First-principles data

Compound & Space group & Method & Optical birefringence & Refractive index & experimental value \\
\hline
LiCaMgAlS4 & No. 7 & r²SCAN, of the electrons alone, at long wavelengths & 0.028 & 1.958 & - \\
BeGaHfN3 & No. 9 & r²SCAN, of the electrons alone, at long wavelengths & 0.056 & 2.424 & - \\
K2NaMnO4 & No. 70 & HSE06, on the structure from r²SCAN+U, of the electrons alone, at long wavelengths & 0.025 & 1.670 & - \\
zinc orthogermanate & No. 148 & HSE06, of the electrons alone, at long wavelengths & 0.032 & 1.745 & refractive index = 1.769 (at 589 nm, middle principal value) \\
ZnAl3GeN5 & No. 4 & r²SCAN, of the electrons alone, at long wavelengths & 0.033 & 2.159 & - \\
In2AlN3 & Cc & r²SCANh, of the electrons alone, at long wavelengths & 0.024 & 2.423 & - \\
Zn3BeTe4 & No. 215 & r²SCAN, of the electrons alone, at long wavelengths & 0.000 & 2.754 & - \\
SrMo5O8 & No. 14 & HSE06, of the electrons alone, at long wavelengths & 0.898 & 3.193 & - \\
lead zirconate titanate 50/50 & No. 99 & HSE06, of the electrons alone, at long wavelengths & 0.046 & 2.306 & PbZr0.5Ti0.5O3 (alloy, P4mm): refractive index = 2.54 (film, ellipsometry at 633 nm) \\
sodium trichlorostannate & No. 161 & r²SCAN, of the electrons alone, at long wavelengths & 0.020 & 1.814 & - \\